First-principles data

cubic LiSi (P-43m, cubic)
functional: r2SCAN+rVV10
enthalpy of formation: 0.25 eV atom⁻¹
measured: LiSi (I41/a): formation enthalpy -37 kJ/mol, or -0.19 eV per atom (at 298 K, from hydrogen sorption equilibria)

monoclinic Hg3SiF6 (P2/m, monoclinic)
functional: r2SCAN+rVV10
enthalpy of formation: -2.28 eV atom⁻¹

tetragonal Ta2NiH2 (I4cm, tetragonal)
functional: r²SCAN
enthalpy of formation: -0.25 eV atom⁻¹

orthorhombic MnSbS2Cl (Pnma, orthorhombic)
functional: r2SCAN+rVV10
enthalpy of formation: -0.91 eV atom⁻¹

cubic Ru3OsSi4 (Im-3m, cubic)
functional: LDA
enthalpy of formation: -0.63 eV atom⁻¹

tetragonal KPt4BAs2 (P4/mmm, tetragonal), spin polarization neglected
functional: r²SCAN
enthalpy of formation: -0.37 eV atom⁻¹

rhombohedral CoMnF4 (R-3m, rhombohedral)
functional: r2SCAN+U
enthalpy of formation: -2.62 eV atom⁻¹

tetragonal Li4Cu2GeSb (P-4m2, tetragonal), 2:2 superlattice
functional: MACE-MPA-0 (machine-learned potential)
enthalpy of formation: -0.37 eV atom⁻¹

TlCdAsTe3 (R3m)
functional: r²SCAN
enthalpy of formation: -0.23 eV atom⁻¹

rhombohedral Ca2NH (R-3m, rhombohedral)
functional: vdW-DF2
enthalpy of formation: -1.18 eV atom⁻¹

tetragonal K2SrP4O12 (I-4, tetragonal)
functional: HSE06
enthalpy of formation: -2.50 eV atom⁻¹

hexagonal LaYAl6 (P-6m2, hexagonal)
functional: r²SCAN
enthalpy of formation: -0.47 eV atom⁻¹

orthorhombic BaTiO3 (Cmc21, orthorhombic)
functional: r2SCAN+rVV10
enthalpy of formation: -3.48 eV atom⁻¹
measured: BaTiO3 (P4mm): formation enthalpy -1660 kJ/mol (298 K, Barin's thermochemical tables)

Bi2O3 (Pnma)
functional: PBE
enthalpy of formation: -1.14 eV atom⁻¹
measured: Bi2O3 (P21/c): formation enthalpy -573.9 kJ/mol

rhombohedral NaSH (R3m, rhombohedral)
functional: HSE06+D3
enthalpy of formation: -0.82 eV atom⁻¹
measured: NaSH (R-3m): formation enthalpy -56.3 kcal/mol

rhombohedral HfHF3 (R-3m, rhombohedral)
functional: r²SCAN
enthalpy of formation: -2.94 eV atom⁻¹

orthorhombic Y2AlSi2 (Immm, orthorhombic)
functional: r²SCAN
enthalpy of formation: -0.78 eV atom⁻¹

Y2CBr2 (P-3m1)
functional: HSE06+D3
enthalpy of formation: -1.54 eV atom⁻¹

tetragonal PaPt2B2C (I4/mmm, tetragonal)
functional: r²SCAN
enthalpy of formation: -0.62 eV atom⁻¹

cubic InBF4 (F-43m, cubic)
functional: HSE06
enthalpy of formation: -2.65 eV atom⁻¹

CaIrIn2 (Cmcm)
functional: r²SCAN
enthalpy of formation: -0.56 eV atom⁻¹

cubic In3NbTe4 (I-43m, cubic)
functional: HSE06
enthalpy of formation: -0.27 eV atom⁻¹

orthorhombic LuMgNiAl3 (Cmcm, orthorhombic)
functional: r²SCAN
enthalpy of formation: -0.49 eV atom⁻¹

cubic LiCo2Ge (Fm-3m, cubic)
functional: SCAN
enthalpy of formation: -0.19 eV atom⁻¹